DFT results

Q: What does r²SCAN give for ThSbO (space group C2/m)?
A: The total magnetic moment per atom is 0.00 μB per atom.

Task: estimate the r2SCAN+rVV10 result for LiCuO2 (space group P21/c).
Answer: total magnetic moment per atom 0.00 μB per atom

Task: estimate the r²SCAN result for the sodium bismuth titanium oxide NaBiTi2O6 (space group Pmc21).
Answer: total magnetic moment per atom 0.00 μB per atom

Q: What does rev-vdW-DF2 give for CsICl2 (space group R-3m)?
A: The total magnetic moment per atom is 0.00 μB per atom.

Task: estimate the r2SCAN+rVV10 result for the rubidium beryllium oxide Rb2Be2O3 (space group P21/c).
Answer: total magnetic moment per atom 0.00 μB per atom

Q: What does r²SCAN give for α-ThC2 (space group C2/c)?
A: The total magnetic moment per atom is 0.00 μB per atom.

Task: estimate the r2SCAN+rVV10 result for Hg2TeO4 (space group C2/c).
Answer: total magnetic moment per atom 0.00 μB per atom

Task: estimate the GGA-PBE result for the cesium chromium iodide Cs3Cr2I9 (space group R3m).
Answer: total magnetic moment per atom 0.00 μB per atom

Q: What does r²SCAN give for the lithium calcium tin selenide Li2CaSnSe4 (space group I-42m)?
A: The total magnetic moment per atom is 0.00 μB per atom.

Task: estimate the HSE06 result for the barium calcium fluoride Ba2CaF6 (space group Fm-3m).
Answer: total magnetic moment per atom 0.00 μB per atom

Task: estimate the r2SCAN+D4 result for GaTeCl (space group Pmn21).
Answer: total magnetic moment per atom 0.00 μB per atom

Task: estimate the r2SCAN+D4 result for ScTeCl (space group Pmmn).
Answer: total magnetic moment per atom 0.00 μB per atom

Task: estimate the r²SCAN result for the Li-Ti-Ir-Ga compound LiTi3Ir2Ga3 (space group P-62m).
Answer: total magnetic moment per atom 0.00 μB per atom

Q: What does r²SCAN give for the Co-V-Al compound Co2VAl (space group Fm-3m)?
A: The total magnetic moment per atom is 0.50 μB per atom.
As measured, it has a saturation moment per atom of 0.4875 μB.

Task: estimate the vdW-DF3-opt2 result for the mercury palladium iodide HgPdI3 (space group P-1).
Answer: total magnetic moment per atom 0.00 μB per atom

Q: What does r²SCAN give for Zr6IrBi2 (space group P-62m)?
A: The total magnetic moment per atom is 0.00 μB per atom.

Task: estimate the r2SCAN+U result for the nickel palladium oxide NiPd3O6 (space group Immm) (remark: the magnetic order is undecided).
Answer: total magnetic moment per atom 0.10 μB per atom

Q: What does r2SCAN+rVV10 give for the potassium palladium bromide K2PdBr6 (space group I4/m)?
A: The total magnetic moment per atom is 0.00 μB per atom.

Task: estimate the r2SCANh result for Na2CrO4-type LiCoPO4.
Answer: total magnetic moment per atom 0.00 μB per atom
In the lab, LiCoPO4 (olivine, orthorhombic, Pnma) shows a saturation moment per atom of 0.5143 μB (along b, pulsed-field magnetization).

Task: estimate the r2SCAN+rVV10 result for GeSe (space group Cmcm).
Answer: total magnetic moment per atom 0.00 μB per atom

Task: estimate the r²SCAN result for Na2Zr(O2)3 (space group P31m).
Answer: total magnetic moment per atom 0.00 μB per atom

Q: What does r²SCAN give for the Pt-Au-Sn-Bi compound PtAuSn5Bi2 (space group R3m)?
A: The total magnetic moment per atom is 0.00 μB per atom.

Q: What does r²SCAN give for NaNbO2 (space group P63/mmc)?
A: The total magnetic moment per atom is 0.00 μB per atom.

Task: estimate the r²SCAN result for the Sc-Hf-Os compound Sc4Hf3Os5 (space group P4/mmm).
Answer: total magnetic moment per atom 0.00 μB per atom

Task: estimate the r²SCAN result for Hf5Ga3Si (space group P63/mcm).
Answer: total magnetic moment per atom 0.00 μB per atom

Task: estimate the r²SCAN result for the sodium barium tantalum oxide NaBaTa2O6 (space group P4/mmm).
Answer: total magnetic moment per atom 0.00 μB per atom

Task: estimate the r²SCAN result for the barium titanium oxide Ba3Ti2O7 (space group I4/mmm).
Answer: total magnetic moment per atom 0.00 μB per atom

Task: estimate the GGA-PBE result for RbClO4 (space group Cmcm).
Answer: total magnetic moment per atom 0.00 μB per atom

Q: What does r2SCAN+rVV10 give for KNaTl2Se4 (space group I422)?
A: The total magnetic moment per atom is 0.00 μB per atom.

Q: What does GGA-PBEsol give for the Au-Pb-Bi compound AuPbBi (space group F-43m)?
A: The total magnetic moment per atom is 0.00 μB per atom.

Q: What does r²SCAN give for LuMo2Ga4 (space group I4/mmm)?
A: The total magnetic moment per atom is 0.00 μB per atom.

Q: What does r2SCAN+rVV10 give for the lithium cerium bromide Li2CeBr6 (space group C2/m)?
A: The total magnetic moment per atom is 0.00 μB per atom.